Calculated properties

- Al$_{2}$BP$_{3}$ in Imm2, no. 44: PBEsol G$_{H}$ 62.15 GPa, VRH Young's modulus 155.5 GPa, highest phonon frequency at q = 0 for the cell used in the calculation 680.4 cm⁻¹, energy of mixing ΔE$_{mix}$ (reference states: BP and AlP, both in space group F$\bar{4}$3m) 157.8 meV atom⁻¹, ν$_{H}$ 0.251, Vickers hardness (empirical model) 9.385 GPa
- Na$_{2}$MnVO$_{4}$ in Pc, no. 7: PBE V/N 14.3 Å^3/atom
- IrCuAl$_{2}$ in P4/mmm, no. 123: PBEsol lowest q = 0 optical phonon frequency ν$_{opt}$ (minus sign if imaginary) 120.7 cm⁻¹, ρ$_{ph}$(300 K) in the ab plane 12.39 uOhm cm, c-axis resistivity due to electron-phonon scattering at 300 K 10.53 uOhm cm, λ 0.471, electron mean free path at 300 K 17.03 nm
- BaAu2S2 in I41/amd: r2SCAN density ρ 7.30 g/cc, energy relative to competing phases -59 meV atom⁻¹, cohesion energy 4.06 eV/atom
- Li2CdGeS4 in I-4: vdW-DF3-opt2 density ρ 3.20 g/cc, energy relative to competing phases 9 meV atom⁻¹
- CePdZnIn in F$\bar{4}$3m, no. 216: PBE density ρ 8.54 g/cc, energy relative to competing phases 60 meV atom⁻¹, cohesion energy 3.40 eV/atom, DOS(E$_{F}$) 1.37 per eV per atom
- rock-salt LiBr in Fm-3m: HSE06 computed energy band gap 6.21 eV; vs expt.: band gap 7.6 eV
- Na$_{2}$Sn$_{2}$O$_{3}$ in I2$_{1}$3, no. 199: r2SCAN DOS effective mass of electrons m$_{de}$ 1.92 m0, minimum directional electron effective mass 0.46 m0, electron effective mass in the heaviest direction 0.46 m0, CB to CB+1 separation ΔE at the CBM k-point 0.96 eV, DOS effective mass m$_{d}$* for holes 0.10 m0, hole effective mass in the lightest direction 0.11 m0
- Y4Ge2BrCl3 in Pm: HSEsol computed energy band gap 0.44 eV
- Sr$_{2}$P$_{2}$Se$_{6}$ in P2$_{1}$/c, no. 14: r2SCAN V/N 27.4 Å^3/atom; vs expt.: volume 26.68 Å³/atom (diffraction)
- NaAlGe3O8 in Cm: r2SCAN net magnetic moment μ 0.00 μ_B/atom
- AlIn$_{2}$GaAs$_{4}$ in P$\bar{4}$2m, no. 111, indium-site iron (Fe$_{In}$), 1 in 8: r2SCAN net μ$_{spin}$ per cell 5.002 Bohr magnetons, highest spin moment of any atom 3.599 Bohr magnetons
- K$_{3}$NiOTe in P2$_{1}$/m, no. 11: r2SCAN computed energy band gap 0.51 eV
- BrF2 in P1: r²SCAN+rVV10 V/N 18.2 Å^3/atom
- rock-salt NbC in Fm$\bar{3}$m, no. 225: PBEsol incompressibility 322 GPa; vs expt.: bulk modulus 296 GPa
- UO$_{2}$(OH)$_{2}$·H$_{2}$O in Cm, no. 8: r²SCAN+rVV10 net magnetic moment μ 0.00 μ_B/atom